PBEsol gives Sr4Mg4Ga3Sn in Pm an average volume per atom of 27.2 Å3/atom.
PBEsol+D3 predicts that CdCl6Na2Pb in R3, #146 has an average volume per atom of 24.9 Å3/atom.
PET-OMAD-S (machine-learned potential) predicts that Pb5S2Se3 in I4/mmm, #139 (+1.5% biaxial strain in the (001) plane) has an average volume per atom of 28.1 Å3/atom.
BEEF-vdW predicts that Chevrel-phase Mo3S4 (-1.5% uniaxial strain along [1-100]) has an average volume per atom of 19.5 Å3/atom. When unstrained Mo3S4 (R-3) is measured, the volume is 18.99 Å³/atom (diffraction).
HSE06 predicts that FNbO3Sn in Pna21, #33 has an average volume per atom of 14.6 Å3/atom.
SevenNet-l3i5 (machine-learned potential) predicts that AsGa2Sb in P3m1, #156 (4 + 4 superlattice) has an average volume per atom of 26.5 Å3/atom.
WC predicts that MgPbSSe in P4/mmm, #123 has an average volume per atom of 24.2 Å3/atom.
PET-MAD-S 1.6 (machine-learned potential) predicts that Cu4SSe7Sn2Zn2 in P1, #1 (at 4.5 GPa) has an average volume per atom of 21.4 Å3/atom.